Simulation summary

Formula	Space group	System	Method	Remark	Result	measured
In3GaF6	Fmmm	-	r²SCAN	-	nearest-neighbour Ga–F distance 1.89 angstrom; nearest-neighbour In–F distance 2.59 angstrom	-
WC-type SeZr(0001)	P-6m2	a half layer of Se termination above Zr	r²SCAN	-	direction-averaged surface stress (tensile positive) 2.1 N/m	-
ZrPt5Si	P4/mmm	-	r²SCAN	-	ρλ figure of merit along the worst transport axis 40.9 ×10⁻¹⁶ Ω m²	-
orthorhombic CuPd3Ti	Cmcm	-	r²SCAN	-	11 component of the elastic stiffness tensor in Voigt notation 242 GPa; 12 component of the elastic stiffness tensor in Voigt notation 147 GPa; 13 component of the elastic stiffness tensor in Voigt notation 153 GPa; 22 component of the elastic stiffness tensor in Voigt notation 245 GPa; 23 component of the elastic stiffness tensor in Voigt notation 152 GPa; 33 component of the elastic stiffness tensor in Voigt notation 240 GPa	-
Ho6WO12	R-3	-	r2SCAN+rVV10	-	crystal density 9.08 g/cm^3; energy relative to competing phases -18 meV per atom	-
orthorhombic CuPbSeTe	Pmn21	-	r2SCAN+rVV10	-	formation enthalpy -0.26 eV atom⁻¹	-
I-42d CuInTe2(110) on I-42d AgAlTe2(110)	-	-	HSE	not checked against measurements	VBO (film relative to the substrate) 0.45 eV; CBO (film relative to the substrate) -0.68 eV	-
BaCu2Ga2	I4/mmm	-	r²SCAN	-	ρλ figure of merit along the worst transport axis 22.9 ×10⁻¹⁶ Ω m²	-
monoclinic CdLi2Se2SiTe2	C2	-	SevenNet-0 (machine-learned potential)	-	polycrystalline shear modulus in the Voigt-Reuss-Hill approximation 7.88 GPa; VRH Young's modulus 21.54 GPa; Poisson's ratio from the Hill-averaged bulk and shear moduli 0.367; speed of sound (longitudinal, polycrystalline) 2.962 km/s; S-wave velocity of the polycrystalline material 1.357 km/s; Θ_D (elastic) 150.8 K	-
hexagonal Fe6LaSn6	P6/mmm	-	r²SCAN	-	lanthanum 5d occupation number per atom 2.8; lanthanum 5d band centre (filled states only, Fermi level at zero) -2.98 eV; lanthanum 4f occupation number per atom 0.2; lanthanum 4f band centre (filled states only, Fermi level at zero) -2.09 eV; iron 3d occupation number per atom 6.7; iron 3d band centre (filled states only, Fermi level at zero) -2.89 eV	-
SrCa2P2	P-3m1	at 600 K	r2SCAN+rVV10	-	lattice component of thermal conductivity (κ_l) 2.3 W/m-K; lattice thermal conductivity without isotope scattering 2.3 W/m-K; lattice thermal conductivity κ_L for 100 nm grains 1.7 W/m-K; lattice contribution to the thermal diffusivity 1.6 mm²/s; constant-volume heat capacity 1.44 MJ/(m³ K); C_v-weighted anharmonic phonon linewidth as % of frequency 3.9	-
tetragonal AgIn3P2Te2	P-4m2	hole carriers	HSE06 with spin–orbit coupling	-	S at carrier concentration 1e+18 cm⁻³ and T = 300 K 360 μV K⁻¹; S at carrier concentration 1e+19 cm⁻³ and T = 300 K 200 μV K⁻¹; S at carrier concentration 1e+20 cm⁻³ and T = 300 K 138 μV K⁻¹; S at carrier concentration 1e+21 cm⁻³ and T = 300 K 78 μV K⁻¹	-
cubic FeMnSi2	Fm-3m	-	HSE	-	calculated E_gap 0.00 eV	-
Ni3Cu13	C2/m	(11-1) surface, no spin	r²SCAN	-	specific surface energy 1.71 J/m2	-
orthorhombic Al2As2Ga2O9	Pbam	Ga(As) center, in the growth limit that most favours this defect	r2SCAN with HSE06 band edges	further charges may be stable	defect formation energy of the 0 charge state for E_F at the valence band edge 1.60 eV; defect formation energy of the -1 charge state for E_F at the valence band edge 4.83 eV; defect formation energy of the -2 charge state for E_F at the valence band edge 8.97 eV	-
Pnnm RuSb2(110) on F-43m TiPtSn(110)	-	-	r2SCAN+rVV10	-	interface separation energy 1.90 J/m2; smallest cross-interface atomic separation 2.54 angstrom; interface dipole barrier -0.08 eV	-
NiAs-type NiTe	P63/mmc	-	r²SCAN	without LO-TO splitting	ω_max(Γ) 190 cm⁻¹	-
H2AsPZrO6	P3	-	optPBE-vdW	doubtful	hole conductivity effective mass (directional harmonic mean) 4.152 m_e	-
huntite C4CaMg3O12	-	-	r²SCAN	-	mean atomic volume 10.1 Å^3/atom	volume 10.19 Å³/atom (diffraction)
monoclinic CaO7Ti3	P21/m	H(i) center	r2SCAN, against HSE06's band edges	-	donor depth below E_c 0.36 eV; acceptor ionization energy 3.99 eV; min(E_T − E_V, E_C − E_T) for the deepest defect level 0.36 eV; formation energy of interstitial H⁺ with the Fermi level at the valence band maximum (H2 gas reference) -2.24 eV	-
tetragonal AlInP2	P-4m2	hole carriers	r2SCAN with spin–orbit coupling	-	peak τ-scaled power factor σS²/τ at 300 K under the constraint abs(S) ≥ 100 μV K⁻¹ 9.1 ×10¹⁰ W/(m K² s)	-
hexagonal CuFeO5Sc2	P-6m2	-	r2SCAN+U	-	crystal density 4.44 g/cm^3; energy relative to competing phases 24 meV per atom	-
monoclinic Ge3SeTe2	C2/m	hole carriers	HSE06 with spin–orbit coupling	-	peak τ-scaled power factor σS²/τ at 300 K under the constraint abs(S) ≥ 100 μV K⁻¹ 5.5 ×10¹⁰ W/(m K² s)	-
monoclinic Ge3SiSn	Cm	V(Si)^× center (site 2 of 2), 30-atom supercell	AM05	-	average DOS within approximately ±0.4 eV of the Fermi level 0.232 states/eV per atom	-